Calculated properties

DFT (r2SCAN) run on K3PtH5 (P4/mbm) finished: F_vib including zero-point energy at 50 K = 108 meV atom⁻¹, F_vib including zero-point energy at 100 K = 104 meV atom⁻¹, F_vib including zero-point energy at 200 K = 89 meV atom⁻¹, F_vib including zero-point energy at 298 K = 68 meV atom⁻¹, F_vib including zero-point energy at 600 K = -29 meV atom⁻¹, F_vib including zero-point energy at 1000 K = -205 meV atom⁻¹
hybrid DFT (HSE06) run on B6 Br1 K3 O10 (R3m), substitutional F impurity at the O site (F(O)), site multiplicity 9, Wyckoff letter b, coordinates 0.22, 0.78, 0.49 finished: (+1/−1) level relative to the valence band maximum = 4.52 eV, (+1/−1) level's depth below the conduction band minimum = 2.13 eV
DFT (r2SCAN) run on gadolinium tungstate (Pbcn) finished: bulk modulus = 34 GPa
r2SCAN+U run on ilmenite-type cobalt titanate finished: TN = 36 K, mean-field estimate of the ordering temperature = 52 K, paramagnetic Curie–Weiss temperature = 28 K, width of the magnon spectrum = 16 meV, maximum magnon velocity = 1.4 km/s [measured: Néel temperature = 37 K (ilmenite), Curie-Weiss temperature = -9.2 K]
r2SCAN+rVV10 run on Be2 Cl6 Li1 Rb1 (R-3) finished: V/N = 25.5 Å3/atom
r2SCAN+rVV10 run on Ag4 Te3 (Fd-3m) finished: DOS at EF with SOC = 0.20 per eV per atom
first-order quasi-harmonic phonons in HSE06 (with r2SCAN's k-mesh correction) run on N4 W2 Zr1 (Cc) finished: HSE06 equilibrium volume at 300 K with phonon contributions = 11.40 Å3/atom, proportion of the positive thermal expansion contribution cancelled by negative-Grüneisen phonons at 300 K in HSE06 = 0.00 %
r2SCAN+rVV10 shifted to the HSE06 gap run on I2 Te2 U1 (C2/m) finished: refractive index n (λ → ∞) = 2.68, ε∞ = 7.19, 589 nm refractive index = 2.81, zero-frequency electronic birefringence Δn(0) = 0.360, Δn at 589 nm = 0.978, threshold energy for direct absorption of 1 per micrometer = 1.59 eV
DFT (r2SCAN) run on Al3 Au1 Si2 Zr3 (P-62m) finished: reflectance at a wavelength of 450 nm = 48 %, reflectance at a wavelength of 550 nm = 54 %, reflectance at a wavelength of 633 nm = 54 %, reflectance at a wavelength of 650 nm = 54 %
DFT (r2SCAN) run on Al1 C2 Hf2 Zr1 (P6_3/mmc) finished: bulk modulus = 159 GPa
r2SCAN+rVV10 run on amorphous Ta54Ga25Zr21 oxide (remark: a learned potential made the glass) finished: gravimetric density = 6.744 g/cm3, E = 105.820 GPa, average number of nearest neighbors per cation = 5.559, bond length averaged over all bonds = 1.989 Å, energy of formation ΔEf = -2.938 eV atom⁻¹
DFT (r2SCAN) run on RhTeS2 (R-3m) finished: worst-axis ρ0λ = 81.1 ×10⁻¹⁶ Ω m²
DFT (r2SCAN) run on Ga1 Y1 (Pm-3m) finished: plasma energy ħω_p = 4.26 eV, RMS Fermi velocity = 6.46 ×10⁵ m/s, interconnect figure of merit ρλ = 19.5 ×10⁻¹⁶ Ω m²
r2SCAN+U run on Co1 O3 Zn1 (C2/c) finished: maximum phonon wavenumber = 738 cm^-1, mean vibrational frequency = 399 cm^-1, Debye temperature from the mean phonon frequency = 765 K, largest gap in the phonon spectrum = 46 cm^-1, E_ZPE = 74.1 meV atom⁻¹, specific heat at constant volume at 298 K = 0.523 kJ/(kg K)
r2SCAN+rVV10 run on Ca2AsI (R-3m) finished: V/N = 30.4 Å3/atom [measured: volume = 31.10 Å³/atom (diffraction)]
HSE06+SOC run on cubic aluminum fluoride, free holes finished: S (600 K, doping 1e+18 cm⁻³) = 858 μV K⁻¹, S (600 K, doping 1e+19 cm⁻³) = 660 μV K⁻¹, S (600 K, doping 1e+20 cm⁻³) = 462 μV K⁻¹, S (600 K, doping 1e+21 cm⁻³) = 264 μV K⁻¹
DFT (r2SCAN) run on In1 Li1 O8 Rh4 (F-43m) finished: electron density-of-states effective mass = 1.1 m_0, CB effective density of states at 300 K = 2.9e+19 cm^-3, energy separation to the next conduction band = 0.83 eV, mh = 3.4 m_0, hole DOS effective mass = 9.2 m_0, NV (300 K) = 7e+20 cm^-3
DFT (r2SCAN) run on Al1 Ce3 S7 Zn1 (P6_3), at a temperature of 600 K finished: wavenumber below which vibrational modes carry 50% of the heat current = 36 cm^-1, wavenumber below which vibrational modes carry 90% of the heat current = 97 cm^-1
DFT (r2SCAN) run on Ac1 Ir1 O6 Ra2 (C2/m) finished: enthalpy of formation = -2.43 eV atom⁻¹
r2SCAN+rVV10 run on Cs1 K1 Na2 S2 (P4mm) finished: enthalpy of formation = -1.29 eV atom⁻¹
DFT (r2SCAN) run on barium digermanate (Cmce), at a temperature of 600 K finished: lattice thermal conductivity κL of an individual 100 nm crystallite along the a axis = 3.0 W/m·K, single-grain lattice thermal conductivity κl (b axis, 100 nm grain) = 2.2 W/m·K, c-axis lattice thermal conductivity of a single 100 nm grain = 1.1 W/m·K
r2SCAN+U run on Tl2NiHfO6 (R3) finished: magnitude of the Ni spin magnetic moment with spin-orbit coupling = 1.72 μ_B
DFT (r2SCAN) run on cubic SrMoO3 (Pm-3m), (111) surface, ending in Mo over SrO3 finished: work function Φ = 3.56 eV
LAK run on Ga1 In1 Nb2 O8 (P2) (remark: doubtful: it includes the strain energy of another functional's geometry) finished: enthalpy of formation = -2.55 eV atom⁻¹
DFT (r2SCAN) run on Sn2 Te3 (R-3m) finished: magnetization M = 0.00 Bohr magnetons per atom
DFT (r2SCAN) run on Ba3TmRu2O9 (P63/mmc) finished: separation of the two highest valence bands in the VBM spin channel = 0.10 eV
DFT (r2SCAN) run on Pd1 Sc2 Zn3 (Fmmm) finished: colour parameter L* = 78, a* (CIELAB colour) = 5, b* (CIELAB color) = 4, chroma C* = 7
r2SCAN+rVV10 run on Br6 Cu1 Rb2 Sc1 (Fm-3m) finished: avg. Bader charge (Rb) = 0.87 e, avg. Bader charge (Cu) = 0.65 e, avg. Bader charge (Sc) = 1.89 e, avg. Bader charge (Br) = -0.71 e
hybrid DFT (HSE06) run on Mg2ZrTaN4 (Imma), Imma order with 46% unlike pairs finished: computed energy gap = 0.00 eV
DFT (r2SCAN) run on TiNbAlC (P-3m1) finished: real dielectric function ε1(633 nm) = 2.8, imaginary part of the dielectric function at 633 nm = 17
HISS run on Mg1 Po4 Zn3 (P-43m) finished: computed lowest direct bandgap = 1.062 eV, harmonic mean of the directional hole effective masses = 0.141 m_0, G_Hill = 18.08 GPa, VRH Young's modulus = 47.28 GPa, single-crystal elastic constant C11 = 56.73 GPa, single-crystal elastic constant C12 = 33.18 GPa
DFT (r2SCAN) run on α-gallium oxide (R-3c) finished: hole self-trapping energy = 0.56 eV, position of the hole polaron level relative to the valence band edge = 1.81 eV